{"formula": "Heusler Rh2MnPb", "xc": "r²SCAN", "site magnetic moment (max.) [Bohr magnetons]": 4.08, "saturation magnetization [T]": 0.91, "abs(P(EF)) [%]": 58, "measured": "saturation moment per atom = 1.03 μB (saturation magnetisation)"}
{"formula": "triclinic NiMn5Ga2O12", "sg": "P-1", "xc": "r²SCAN", "site magnetic moment (max.) [Bohr magnetons]": 4.19, "saturation magnetization [T]": 0.42, "min(E_non-FM) − EFM [meV per magnetic atom]": -41.1}